When Zr6FePt2 intermetallic (Amm2) is calculated with DFT-r2SCAN, the energy above the ground-state hull is 83 meV/atom, the cohesive energy is 6.08 eV/atom, the density of states at the Fermi energy is 0.86 per eV per atom, the γ_band is 18.18 mJ/(mol K²), the crystallographic density Dx is 9.33 g/cm3 and the ΔHf (incl. SOC) is -0.508 eV/atom.
When SnMnCu2Te3S (Cm) is calculated with r²SCAN+rVV10, the constant-volume heat capacity at 50 K is 81.6 J/(mol K), the constant-volume heat capacity at 100 K is 142.4 J/(mol K), the constant-volume heat capacity at 200 K is 180.8 J/(mol K), the constant-volume heat capacity at 298 K is 190.4 J/(mol K), the constant-volume heat capacity at 600 K is 196.8 J/(mol K) and the constant-volume heat capacity at 1000 K is 198.4 J/(mol K).
When Ba2TiS4 (barium titanium sulfide) (Pnma) is calculated with r²SCAN+rVV10, the constant-volume heat capacity at 50 K is 65.1 J/(mol K), the constant-volume heat capacity at 100 K is 111.3 J/(mol K), the constant-volume heat capacity at 200 K is 146.3 J/(mol K), the constant-volume heat capacity at 298 K is 159.6 J/(mol K), the constant-volume heat capacity at 600 K is 170.1 J/(mol K) and the constant-volume heat capacity at 1000 K is 172.9 J/(mol K).
When La3GaO (lanthanum gallium oxide) (Pm-3m) is calculated with a learned potential, harmonic, on a structure that the potential relaxed and DFT didn't, the ω_upper/ω_lower of the lowest phonon gap (MLIP, 1 if none) is 1.8, the zero-point energy from a machine-learned potential is 27.9 meV/atom and the vibrational contribution to the entropy at T = 298 K (ML potential) is 199.0 J/(mol K).
When Ti7AgAl24 intermetallic (P4/mmm) is calculated with r²SCAN, harmonic, at constant volume, the harmonic heat capacity CV at 298 K (r2SCAN) is 698 J/(mol K).
When Li3MnPu2Se6 (lithium manganese plutonium selenide) (C2/m) is calculated with DFT-r2SCAN, the energy above the ground-state hull is 8 meV/atom, the cohesive energy is 3.97 eV/atom, the density of states at the Fermi energy is 0.51 per eV per atom, the γ_band is 14.4 mJ/(mol K²), the crystallographic density Dx is 6.33 g/cm3 and the ΔHf (incl. SOC) is -1.507 eV/atom.
When Zn3ScAlO6 (R3m) is calculated with first-order quasi-harmonic phonons in HSE06 (with r²SCAN's k-mesh correction), the B_Reuss at 300 K from HSE06 is 166.0 GPa, the HSE06 direction-averaged linear CTE at 300 K is 5.5 ppm/K, the Grüneisen γ (300 K, HSE06) is 1.00, the constant-pressure heat capacity Cp at 300 K (HSE06) is 209 J/(mol K), the thermal pressure coefficient γV at 300 K calculated with HSE06 is 2.78 MPa/K and the mean atomic volume at 300 K from the HSE06 hybrid functional with lattice vibrations included is 11.33 Å³/atom.
When ordered Ge0.75Sn0.25O2 (C2/m) is calculated with DFT-r2SCAN, the minimum optical phonon frequency ω_min at the Γ point (imaginary modes negative) is 146.5 cm⁻¹, the isotropically averaged linear thermal expansion coefficient (TEC) at 300 K is 4.662 ppm/K, the macroscopic Grüneisen parameter at 300 K is 1.133, the molar heat capacity at constant pressure and 300 K is 52.23 J/(mol K) and the S_298.15 is 42.99 J/(mol K).
We ran DFT-r2SCAN on Sr2MgZn4Ge3 (strontium magnesium zinc germanide) (P-4m2) and found that its energy above the ground-state hull is 50 meV/atom, its cohesive energy is 2.69 eV/atom, its density of states at the Fermi energy is 0.21 per eV per atom, its γ_band is 5.0 mJ/(mol K²) and its crystallographic density Dx is 5.48 g/cm3.
When HfTiTa2Al3 intermetallic (P-6m2) is calculated with r²SCAN, quasi-harmonic to first order, at constant pressure, with the electrons' part, if any, the r2SCAN-calculated heat capacity Cp at 300 K is 163.1 J/(mol K).
We ran DFT-r2SCAN on PbF2 (lead fluoride) (Fm-3m) and found that its minimum optical phonon frequency ω_min at the Γ point (imaginary modes negative) is 113.8 cm⁻¹, its isotropically averaged linear thermal expansion coefficient (TEC) at 300 K is 25.09 ppm/K, its macroscopic Grüneisen parameter at 300 K is 2.609, its molar heat capacity at constant pressure and 300 K is 74.94 J/(mol K) and its S_298.15 is 110.10 J/(mol K). Measurements on it find a linear thermal expansion coefficient of 28.5 10⁻⁶/K (300 K), a Grüneisen parameter of 0.8 (fluorite, low-temperature limit), a heat capacity of 17.75 cal/(mol K) (β, 298 K) and a standard entropy of 114.4 J/(mol K) (beta, 298.15 K).
When Sc2InN3 (Immm) is calculated with DFT-PBEsol, the minimum optical phonon frequency ω_min at the Γ point (imaginary modes negative) is 135.2 cm⁻¹, the isotropically averaged linear thermal expansion coefficient (TEC) at 300 K is 8.791 ppm/K, the macroscopic Grüneisen parameter at 300 K is 1.875, the molar heat capacity at constant pressure and 300 K is 120.48 J/(mol K) and the S_298.15 is 113.04 J/(mol K).